chalcopyrite AgAlSe2 (space group I-42d) by DD-r2SCANH with spin-orbit coupling -> Eg^dir − Eg (DD-r2SCANH) 0.00 eV
HfTaTeI7 (space group No. 2) by r2SCAN+D4 -> calculated density 5.82 g/cm3, energy relative to the most stable decomposition products 41 meV atom⁻¹
Be2PdS3 (space group No. 131), temperature: 300 by r2SCAN -> LTC in the direction of easiest heat flow at room temperature from the phonon Boltzmann equation at the r2SCAN level 63.89 W/mK, lattice thermal conductivity along the least conductive direction at room temperature (r2SCAN) 16.79 W/mK, r2SCAN anisotropy ratio (max/min) of the lattice thermal conductivity κL at room temperature 3.8, lattice contribution to the thermal conductivity at room temperature (directional average, single isotope per element, r2SCAN + BTE) 52.46 W/mK, mean relative phonon linewidth at room temperature (r2SCAN) 0.4 %, fraction of the phonon thermal conductivity carried by interband tunneling at room temperature (r2SCAN BTE) 0.0 %
Na3ScO2(N3)2 (space group No. 166) by HSE06 -> formation energy -0.95 eV per atom
scheelite-type barium tungsten oxide (space group No. 88) by PET-OMAD-S (machine-learned potential) -> Hill shear modulus 24.42 GPa, E_VRH 64.52 GPa, second-order elastic constant C11 93.79 GPa, second-order elastic constant C12 56.42 GPa, second-order elastic constant C13 41.49 GPa, second-order elastic constant C33 80.44 GPa
MgRhSb (space group No. 216) by LDA -> net spin moment 0.00 Bohr magnetons per atom
Ag2CdTiO4 (space group No. 164), gallium-for-titanium substitution, site fraction 1/4 by MACE-MPA-0 (machine-learned potential) -> ΔE_sub 2.77 eV
Rb2Sn2O3 (space group No. 31) by r2SCAN+rVV10 -> V/N 24.2 Å³ per atom; vs measured: Rb2Sn2O3 (R-3m): volume 23.07 Å³/atom (diffraction)